DFT results

crystal & space group & system & theory & result & observed \\
\hline
Zn$_{3}$In$_{2}$Te$_{6}$ & R3 & - & HSE06 & theoretical band gap 1.56 eV & - \\
ZrFe$_{4}$Al & F$\bar{4}$3m & - & r2SCAN & log moment slope with log volume 1.58; hydrostatic bulk modulus 127 GPa & - \\
Cs$_{5}$AsSe$_{4}$Cl$_{2}$ & Amm2 & - & r2SCAN+rVV10 & mean Bader basin volume (Cs) 39.4 Å³; mean Bader basin volume (As) 17.9 Å³; mean Bader basin volume (Se) 42.2 Å³; mean Bader basin volume (Cl) 38.2 Å³ & - \\
C$_{4}$H$_{17}$B$_{11}$ & P2$_{1}$/m & - & r2SCAN+rVV10 & electron mass (at 5° from the normal to the ab plane) 1.7 m_e; electron mass (at 5° from a) 11 m_e; electron mass (along b) 25 m_e & - \\
Ca$_{2}$VO$_{3}$ & P$\bar{3}$m1 & - & r2SCAN+U & free path beyond which half of the heat is carried at 300 K by the Boltzmann equation in r2SCAN+U 33.6 nm; share of the heat-carrying phonons' scattering that is by four-phonon collisions at 300 K by the Boltzmann equation in r2SCAN+U 6.5 % & - \\
ZnS & P6$_{3}$mc & - & HSE06 & volume 19.9 Å³/atom & ZnS (16-layer polytype, P63mc): volume = 19.78 Å³/atom (diffraction) \\
Ni$_{3}$In$_{2}$Ge & P6/mmm & - & SevenNet-0 (machine-learned potential) & elastic constant C44 24.22 GPa; Poisson's ratio (Hill average) 0.389; longitudinal speed of sound in a polycrystal 4.472 km/s; transverse speed of sound in a polycrystal 1.907 km/s; elastic Debye temperature 252.1 K & - \\
Ag$_{6}$SeO$_{6}$ & R$\bar{3}$ & +1% biaxial strain in the (11-20) plane & HSE06 & volume 14.3 Å³/atom & - \\
K₂RuCl₄Br₂(100) surface & I4/mmm & 10.4 Å film & PBEsol & theoretical band gap 0.00 eV & - \\
La$_{4}$AgAl & P2$_{1}$/m & - & r2SCAN & elastic constant (C11) 66.0 GPa; elastic constant (C12) 22.9 GPa; elastic constant (C13) 39.7 GPa; elastic constant (C22) 52.7 GPa; elastic constant (C23) 28.0 GPa; elastic constant (C33) 66.4 GPa & - \\
C15H10AgN5O4 & P21 & - & r2SCAN+rVV10 & electron mass within layers 4.8 m_e; electron density of states mass 6.5 m_e; effective density of conduction states at 300 K 4.2e+20 per cm³; distance to the next conduction band 0.00 eV; hole mass 6.3 m_e; hole mass within layers 4.2 m_e & - \\
Hf2Mo & I4/mmm & - & r2SCAN & resistivity times mean free path along worst axis 12.6 ×10⁻¹⁶ Ω m²; spin polarisation of current 26 % & - \\
Y$_{2}$ScZn$_{2}$ & Immm & - & r2SCAN & states at the Fermi level per eV per atom of its element (Y 4d) 1.22; states at the Fermi level per eV per atom of its element (Sc 3d) 1.07; states at the Fermi level per eV per atom of its element (Zn 3d) 0.011 & - \\
ReMoS$_{3}$Te & P3m1 & at 6 GPa & HSE06+D3(BJ) & volume 16.6 Å³/atom & - \\
NiRh$_{3}$Ga$_{4}$ & Fmmm & - & r2SCAN & quadrupole coupling size (Ga) 8.39 MHz; highest NQR line (Ga) 4.19 MHz & - \\
Ba$_{5}$Bi$_{2}$O$_{10}$ & Cc & at 300 K & r2SCAN & lattice thermal conductivity 0.75 W/(m K); isotopically pure lattice thermal conductivity 0.75 W/(m K); lattice thermal conductivity in 100 nm grains 0.70 W/(m K); lattice thermal diffusivity 0.39 mm²/s; isochoric heat capacity 1.94 MJ/(m³ K); heat capacity weighted anharmonic linewidth percent of frequency 6.2 & - \\
Ba$_{3}$Sc$_{2}$TaO$_{9}$ & P$\bar{3}$m1 & - & r2SCAN & quadrupole coupling size (Ta) 32.4 MHz; highest NQR line (Ta) 6.95 MHz & - \\
Ga$_{4}$NAs$_{2}$P & R3m & - & PET-OMat-S (machine-learned potential) & volume 19.9 Å³/atom & - \\
BaSnF6 & R-3m & +2% uniaxial strain along [11-20], other dimensions held & r2SCAN & energy relative to the unstrained cell 1.672 meV/atom; uniaxial stress, positive in tension 1.683 GPa & - \\
Rh$_{7}$IrAl$_{8}$ & Pm$\bar{3}$m & - & the RPA on formation and cohesion (on r2SCAN's orbitals) & cohesive energy by the RPA 5.63 eV per atom; formation energy by the RPA -1.10 eV per atom & - \\
ScVTe$_{2}$O$_{8}$ & P2$_{1}$/c & - & r2SCAN+rVV10 & electrons per atom (filled shells, Sc 3d) 1.1; band centre from the valence band top (filled shells, Sc 3d) -2.91 eV; electrons per atom (filled shells, V 3d) 2.9; band centre from the valence band top (filled shells, V 3d) -3.21 eV; electrons per atom (filled shells, Te 5s) 1.4; band centre from the valence band top (filled shells, Te 5s) -7.83 eV & - \\
Sr5Cd2Sb5F & Cmcm & - & r2SCAN+rVV10 & mean Bader basin volume (Sr) 20.2 Å³; mean Bader basin volume (Cd) 24.8 Å³; mean Bader basin volume (Sb) 44.3 Å³; mean Bader basin volume (F) 16.8 Å³ & - \\
MnNi3Se2S2 & Cmm2 & on the lattice of CoNi3Se2S2 & PBEsol & mean distance to the nearest neighbour 2.175 Å; mean distance from the Mn site to its 10 nearest neighbours 2.420 Å & - \\
C$_{12}$As$_{4}$N$_{12}$BrF$_{31}$ & P1 & - & HSE06+D3 & theoretical least direct gap 4.84 eV & - \\
K$_{2}$MoO$_{2}$S$_{2}$ & C2/c & - & r2SCAN+rVV10 & electron density of states mass 3.7 m_e; effective density of conduction states at 300 K 1.8e+20 per cm³; distance to the next conduction band 0.38 eV; hole mass 1.8 m_e; hole density of states mass 4.6 m_e; effective density of valence states at 300 K 2.5e+20 per cm³ & - \\
HfTi$_{4}$Mn$_{5}$ & P4/mmm & - & r2SCAN & resistivity times mean free path along worst axis 33.8 ×10⁻¹⁶ Ω m²; spin polarisation of current -33 % & - \\
KNaAgF6 & C2 & - & r2SCAN & magnetisation 0.075 T & - \\
La$_{3}$Ir$_{7}$Cu$_{2}$ & R$\bar{3}$m & - & r2SCAN & plasma frequency 2.48 eV; rms Fermi velocity 2.72 ×10⁵ m/s; resistivity times mean free path 23.7 ×10⁻¹⁶ Ω m²; lowest plasma frequency 2.08 eV; highest plasma frequency 2.66 eV; resistivity times mean free path along best axis 21.5 ×10⁻¹⁶ Ω m² & - \\
monazite-type YPO$_{4}$ & - & - & r2SCAN & mean Bader basin volume (Y) 12.2 Å³; mean Bader basin volume (P) 2.7 Å³; mean Bader basin volume (O) 13.3 Å³ & - \\
Sn$_{2}$O$_{3}$ & C2/m & positive charge carriers (holes) & HSE06 with spin–orbit coupling & Seebeck coefficient at 300 K (doping 1e+18 per cm³) 632 μV/K; Seebeck coefficient at 300 K (doping 1e+19 per cm³) 434 μV/K; Seebeck coefficient at 300 K (doping 1e+20 per cm³) 239 μV/K; Seebeck coefficient at 300 K (doping 1e+21 per cm³) 69 μV/K & - \\
CaCrO4 & I41/amd & at 300 K & r2SCAN & median free path (heat carriers) 19 nm; median speed (heat carriers) 3.3 km/s; median lifetime (heat carriers) 4.7 ps & - \\
TaNi$_{6}$In & P4/mmm & - & r2SCAN & interband ε2 (0.5 eV) 9.0; interband ε2 (0.75 eV) 35; interband ε2 (1 eV) 79; interband ε2 (1.25 eV) 59; interband ε2 (1.5 eV) 58; interband ε2 (2 eV) 28 & - \\